Compound & Symmetry & System & Functional & Result & measured \\
\hline
IrPtB & P-3m1 & - & r2SCAN+rVV10 & volume 12.1 Å³/atom & - \\
Na2Fe3O5 & P-3m1 & - & r2SCAN+U & volume 10.8 Å³/atom & - \\
vacancy-ordered double perovskite Cs2PdBr6 & Fm-3m & - & r2SCAN+rVV10 & formation energy -1.19 eV/atom & - \\
LiGe2As3 & Cc & - & DFT (r2SCAN) & magnetic moment 0.00 μB/atom & - \\
LiNiZnGe & F-43m & - & DFT (r2SCAN) & density 6.87 g/cm³; energy above competing phases 37 meV/atom; cohesive energy 3.18 eV/atom; states at Fermi level 0.27 per eV per atom & - \\
C & Fd-3m & under biaxial strain of +1.6% in the (001) plane & DFT (PBEsol) & lowest optical phonon at the zone centre (negative if imaginary) 1265 cm⁻¹; mean lattice thermal conductivity at 300 K 2058 W/(m K); lattice thermal conductivity across the c axis at 300 K 2057 W/(m K); lattice thermal conductivity along the c axis at 300 K 2062 W/(m K); mean lattice thermal conductivity at 300 K with a single isotope of each element 2882 W/(m K) & unstrained C (Fd-3m): thermal conductivity = 2400 W/(m K) (single crystal, 295 K); unstrained C (diamond, Fd-3m): thermal conductivity = 2000 W/(m K) (293 K), thermal conductivity = 2000 W/(m K) \\
CsYS4 & P4/nbm & - & hybrid DFT (HSE06) & calculated band gap 2.01 eV & - \\
TiP2S6 & Fdd2 & - & DFT (r2SCAN) & formation energy -0.70 eV/atom & - \\
delta′-NbN & P63/mmc & at 8 GPa & DFT (PBEsol) & change in volume -2.209 % & - \\
PbHfO3 & I4cm & - & r2SCAN with spin-orbit coupling & share of the conduction edge's spins on one axis in r2SCAN 100 %; spin splitting at the conduction edge in r2SCAN 4 meV; share of the valence edge's spins on one axis in r2SCAN 85 %; spin splitting at the valence edge in r2SCAN 11 meV; Rashba coefficient of the conduction edge in r2SCAN 0.24 eV Å & - \\
AgMo3 & P4/mmm & - & DFT (PBE) & lowest optical phonon at the zone centre (negative if imaginary) 137.1 cm⁻¹ & - \\
Rb2TlInCl6 & Fm-3m & - & r2SCAN+rVV10 & volume 32.6 Å³/atom & - \\